Simulation summary

AlOCl [P42/nmc] was studied in r2SCAN, where its density equals 2.78 g cm⁻³, its E_compound − E_competing phases equals 61 meV atom⁻¹ and its atomization energy per atom equals 5.15 eV/atom. As measured, AlOCl (Pmmn) has a density of 2.6 g/cm³ (powder, X-ray density, X-ray diffraction).
Within r2SCAN, rock-salt HfN [#225] is found to have an average volume per atom of 11.6 Å³/atom. In the lab, it shows a volume of 11.53 Å³/atom (diffraction).
Within r2SCAN, Ca1 Li2 Si1 Te4 [#121] is found to have a ΔE_f of -0.93 eV/atom.
La1 Zn1 [#221] was studied in PBEsol (remark: doubtful), where its overall Grueneisen parameter (T = 300 K) equals 1.080.
Within r2SCAN linear response, F5 N1 Rb3 V1 [#87] (transition: Néel) is found to have a paramagnetic Curie temperature θ_p from linear-response theory of -917 K.
P1 Sb1 Zn3 [#25] (+1.2% isotropic strain within the (001) plane) was studied in PBEsol, where its average volume per atom equals 20.8 Å³/atom.
Within r2SCAN, Ni1 P1 Ta1 [#62] is found to have a fraction of incident solar radiation absorbed by a flat surface of 46 %, a plasmonic quality factor −ε_1/ε_2 at 633 nm of 0.00, a reflectance at 633 nm of 49 %, a daylight transmittance at a film thickness of 10 nm of 25 % and a reflectance difference between polarizations at 633 nm of 2 points.
MgZnSSe [R3m] was studied in PBE, where its ΔE_f equals -1.00 eV/atom.
β-K2SO4-type Ba2SiO4 was studied in HSE06, where its average volume per atom equals 16.0 Å³/atom. Measurements on it find a volume of 15.84 Å³/atom (diffraction).
A nanosheet of Mo2 S4 Se2 W1 [#8] (1-layer-thick film) was studied in HSE06@PBE, where its surface EA equals 3.45 eV.
Within the learned potential PET-MAD (on structures that it relaxed and DFT didn't), delafossite AgScO2 [#166] (ion: Ag, by: vacancy) is found to have an activation energy for Ag vacancy hopping (machine-learned force field) of 0.52 eV.
Ag3 Na1 S2 [#227] was studied in HSE06, where its calculated direct band gap equals 1.95 eV.
FeB-type HfSi (+1.2% isotropic strain within the (100) plane) was studied in PET-OMat-S (machine-learned potential), where its ΔE vs. the undeformed cell equals 4.100 meV atom⁻¹ and its mean in-plane stress σ_∥ (positive = tensile) equals 3.122 GPa.
Ba4 Bi3 Ca2 [#139] was studied in r2SCAN, where its average volume per atom equals 41.3 Å³/atom.
Within r2SCAN, UO3 [Pm-3m] is found to have a calculated energy band gap of 1.84 eV. Experimentally, UO3 (Pm-3m) has a band gap of 2.17 eV (experimental value quoted from Idriss).
Within r2SCAN+D4, C2 N2 O2 S2 [#18] is found to have a density of 1.66 g cm⁻³ and an E_compound − E_competing phases of 373 meV atom⁻¹.